Computed values

formula	symmetry	system	measured	theory	remark	result
ordered Ba0.8Sr0.2Te	I4/mmm	-	-	HSE06 hybrid DFT	-	theoretical bandgap 2.3 eV
Cu2ZnSnSe2Te2	C2	uniaxial [001] strain of +2.25%, laterally clamped	-	r2SCAN meta-GGA	-	nearest-neighbor distance averaged over all atoms 2.507 Å; minimum distance from Se to its nearest neighbors 2.437 Å; longest Se bond length in the first coordination shell 2.627 Å
Sr2MgSe3	Immm	-	-	HSE06 hybrid DFT	-	ΔH_f -1.9 eV per atom
perovskite MgGeO3	-	-	MgGeO3 (Pbca): optical gap 5.68 eV (polycrystal, 295 K, diffuse reflectance)	DFT (PBEsol)	-	theoretical lowest direct bandgap 3.099 eV
IrGaAl	Pnma	-	-	r2SCAN meta-GGA	-	orbital-resolved DOS at E_F for Ir 5d (eV⁻¹ per Ir atom) 0.21; orbital-resolved DOS at E_F for Ga 4s (eV⁻¹ per Ga atom) 0.017; orbital-resolved DOS at E_F for Ga 4p (eV⁻¹ per Ga atom) 0.10; orbital-resolved DOS at E_F for Al 3p (eV⁻¹ per Al atom) 0.11
YScS3	Pnma	at 600 K	-	r2SCAN meta-GGA	-	lattice thermal conductivity along the a axis 1.4 W/m-K; lattice thermal conductivity κ_l in the b direction 1.3 W/m-K; lattice thermal conductivity along the c axis 1.1 W/m-K
Mg3Cr2Al18	Fd-3m	-	-	r²SCAN + spin-orbit coupling	-	spin magnetization μ₀M 0.09 T
AgCuZrTe3	C2/m	-	-	r²SCAN+rVV10	-	m_e* along b 0.34 m0; electron mass 11° off the [101] direction 1.9 m0; electron effective mass at 26° from the c axis 7.7 m0
Nb5VRu4	C2/m	-	-	r2SCAN meta-GGA	-	C11 345 GPa; C12 157 GPa; C13 160 GPa; C22 353 GPa; C23 185 GPa; C33 344 GPa
CrAu14Sb	Amm2	-	-	r2SCAN meta-GGA	-	orbital-resolved DOS at E_F for Cr 3d (eV⁻¹ per Cr atom) 0.44; orbital-resolved DOS at E_F for Au 5d (eV⁻¹ per Au atom) 0.083; orbital-resolved DOS at E_F for Sb 5s (eV⁻¹ per Sb atom) 0.062; orbital-resolved DOS at E_F for Sb 5p (eV⁻¹ per Sb atom) 0.39
Ti2NbB2	P4/mbm	-	-	r2SCAN meta-GGA	-	DOS near E_F (about ±0.2 eV) 0.776 states/eV per atom
CeGdAl2O6	Imm2	-	-	r²SCAN+U shifted to the HSE06 gap	-	refractive index in the long-wavelength limit 1.96; high-frequency relative permittivity 3.83; refractive index at 589 nm 1.98; long-wavelength refractive-index anisotropy 0.033; double refraction for 589 nm light 0.034; constringence 53
TiN/AlN(000-1) metal-semiconductor junction	-	-	-	r²SCAN with HSE06 band edges	this method failed its lab check	n-type SBH 1.73 eV; p-type SBH 3.88 eV
LaVS3	Pnma	-	-	r2SCAN meta-GGA	-	shear modulus of elasticity 52.9 GPa; Young's modulus E 133 GPa; Poisson's ratio 0.25; density ρ 4.77 g/cm³; bulk modulus 90.0 GPa; A^U 0.15
ZnCoGeO4	P4122	-	-	r²SCAN+U	-	ΔH_f -1.7 eV per atom
SrCaMgP2	Cmc21	electrons as charge carriers	-	r²SCAN + spin-orbit coupling	-	thermopower at 300 K for a doping level of 1e+18 cm⁻³ -401 uV/K; thermopower at 300 K for a doping level of 1e+19 cm⁻³ -211 uV/K; thermopower at 300 K for a doping level of 1e+20 cm⁻³ -68 uV/K; thermopower at 300 K for a doping level of 1e+21 cm⁻³ -29 uV/K
SrAgSeBr	R-3m	-	-	r²SCAN+rVV10	-	⟨q_Bader⟩(Ag) 0.28 e; ⟨q_Bader⟩(Sr) 1.54 e; ⟨q_Bader⟩(Se) -1.03 e; ⟨q_Bader⟩(Br) -0.79 e
GdY15O24	C2	temperature: 600 K	-	r2SCAN meta-GGA	-	median free path ℓ of the phonons that carry heat 57 nm; median group speed of heat-conducting phonon modes 3.4 km s⁻¹; thermal-conductivity-weighted median phonon lifetime 13 ps
Li6Ir2Ga	R-3m	-	-	r2SCAN meta-GGA	-	real dielectric function ε_1(633 nm) -5.7; imaginary permittivity ε″ at 633 nm 17
KGdNiO3	Cmcm	-	-	r²SCAN+U	-	principal component of the electric field gradient at the potassium site 1.51 ×10²¹ V/m²; EFG asymmetry parameter η at the K site 0.11; unsigned quadrupole coupling constant (QCC) of K 2.20 MHz; highest nuclear quadrupole resonance frequency of potassium 1.10 MHz; principal component of the electric field gradient at the gadolinium site 21.1 ×10²¹ V/m²; EFG asymmetry parameter η at the Gd site 0.61
PrGeSi	Imma	-	-	r2SCAN meta-GGA	-	number of electrons in occupied 5d states per Pr atom 2.3; DOS-weighted average of E − E_F over occupied Pr 5d states -2.69 eV; number of electrons in occupied 4s states per Ge atom 1.4; DOS-weighted average of E − E_F over occupied Ge 4s states -8.76 eV; number of electrons in occupied 4p states per Ge atom 2.7; DOS-weighted average of E − E_F over occupied Ge 4p states -3.54 eV
LiNb3O8	P21/c	(10-1) surface, ending in 4 O over Nb, from the bulk band edges	-	r2SCAN meta-GGA	-	conduction band minimum below the vacuum level 4.7 eV
BaGa2O3S	Imm2	-	-	r2SCAN meta-GGA	-	unsigned quadrupole coupling constant (QCC) of S 14.7 MHz; highest nuclear quadrupole resonance frequency of sulfur 8.07 MHz
Sc6InN7	R-3	-	-	r²SCANh	-	theoretical bandgap 1.7 eV